We ran optB88-vdW on VMoO5 (space group P4/n) and found that its site-resolved spin magnetic moment of V is 0.51 μB. Experimentally, it has an ordered moment of 0.41 μB (for V, 2 K, neutron powder diffraction).